At the r²SCAN level, Zr4In in Imma shows a cell volume per atom of 22.5 A^3/atom. At the r²SCAN level, a random alloy of Gd0.25La1.75CuO4 in I4/mmm shows a cell volume per atom of 14.2 A^3/atom. According to r²SCAN, AgMnSe2 (silver manganese selenide) in P3m1, trigonal has a cell volume per atom of 21.8 A^3/atom. According to r²SCAN, Ti3Ga4 in Immm (+2% uniaxial strain along [100]) has a cell volume per atom of 15.9 A^3/atom. At the PET-MAD-S 1.6 (machine-learned potential) level, the Ta-Nb compound Ta10Nb3 in P-1, triclinic (at 12 GPa) shows a cell volume per atom of 16.7 A^3/atom. According to PET-OMat-S (machine-learned potential), V3Mn2ReCo3Pt3 in P-1 (-0.75% biaxial strain in the (100) plane) has a cell volume per atom of 12.7 A^3/atom. At the vdW-DF-cx level, Cu2MgIn2S5 (copper magnesium indium sulfide) in Cm, monoclinic shows a cell volume per atom of 21.4 A^3/atom. According to r2SCAN+rVV10, KAuSe (potassium gold selenide) in Cmcm, orthorhombic has a cell volume per atom of 28.5 A^3/atom. In the lab, KAuSe (Cmcm) shows a volume of 29.27 Å³/atom (diffraction). At the HSEsol level, Sr7PdGa16Te16Se16 in P2, monoclinic shows a cell volume per atom of 29.0 A^3/atom. According to r2SCAN+rVV10, HgIrCl6 (mercury iridium chloride) in C2, monoclinic has a cell volume per atom of 24.9 A^3/atom. According to r2SCAN+rVV10, MgAl2SiAs4 in I-4, tetragonal has a cell volume per atom of 22.9 A^3/atom. According to PBEsol, the Mn-Co-Pt-Ni compound MnCo3Pt2Ni2 in P-4m2, tetragonal has a cell volume per atom of 12.0 A^3/atom. At the HSE06+D3 level, boron trifluoride in Cmcm, orthorhombic shows a cell volume per atom of 15.2 A^3/atom. Experiment gives BF3 (P-1) a volume of 14.54 Å³/atom (diffraction). According to r2SCAN+rVV10, C21H12OS2 in P2/c, monoclinic has a cell volume per atom of 10.2 A^3/atom. In the lab, it shows a volume of 10.89 Å³/atom (293 K, diffraction). At the HSE06+D3 level, mercurous fluoride in I4/mmm, tetragonal (at 8 GPa) shows a cell volume per atom of 16.2 A^3/atom. In experiments on HgF (I4/mmm) at ambient pressure, the volume is 18.25 Å³/atom (diffraction). At the r²SCAN level, the Ti-Pt-Zn compound TiPt5Zn2 in P4/mmm, tetragonal shows a cell volume per atom of 14.6 A^3/atom. According to PBEsol, L12 Pt3Sn (-0.5% biaxial strain in the (111) plane) has a cell volume per atom of 16.0 A^3/atom. In experiments on unstrained Pt3Sn (Pm-3m), the volume is 16.00 Å³/atom (diffraction). At the GFN1-xTB (tight binding) level, Si2Ge3C in Imm2, orthorhombic (at 5 GPa) shows a cell volume per atom of 18.5 A^3/atom. According to SG4, LaInSb2Te6 in Imm2, orthorhombic has a cell volume per atom of 31.6 A^3/atom. According to r²SCAN, Yb2Cr2C3 in C2/m has a cell volume per atom of 13.3 A^3/atom. At the r²SCAN level, nickel cobalt sulfide in Fd-3m, cubic shows a cell volume per atom of 14.4 A^3/atom. At the r2SCAN, at 300 K with vibrations level, tungsten tetraboride in P63/mmc, hexagonal shows a cell volume per atom of 8.3 A^3/atom. According to r2SCAN+rVV10, La6Ge2AsS3 in C2/m, monoclinic has a cell volume per atom of 28.0 A^3/atom. According to r²SCAN, La2MgZn6 in P-3m1 has a cell volume per atom of 20.6 A^3/atom. According to r²SCAN, Pb7STe6 in C2/m, monoclinic (+0.5% biaxial strain in the (001) plane) has a cell volume per atom of 33.8 A^3/atom. According to r2SCAN+D3(BJ), PdV2S6 (palladium vanadium sulfide) in C2/m, monoclinic has a cell volume per atom of 17.3 A^3/atom. According to r2SCAN+rVV10, La2NiSe in Cmcm has a cell volume per atom of 25.8 A^3/atom. According to r²SCAN, Ta2Cr3Mn in R-3m has a cell volume per atom of 13.7 A^3/atom. According to r2SCAN+U, Co3F10 (cobalt fluoride) in P21, monoclinic has a cell volume per atom of 12.2 A^3/atom. At the mBEEF level, the Ru-Pt-Ag-Al compound RuPt2AgAl2 in P-4m2, tetragonal shows a cell volume per atom of 17.2 A^3/atom. At the r²SCAN level, the Ba-Pt-Au-Zn compound Ba6PtAu2Zn in R3, rhombohedral shows a cell volume per atom of 43.9 A^3/atom. According to PBEsol, Ba2HgP2 in Cmc21 has a cell volume per atom of 29.3 A^3/atom.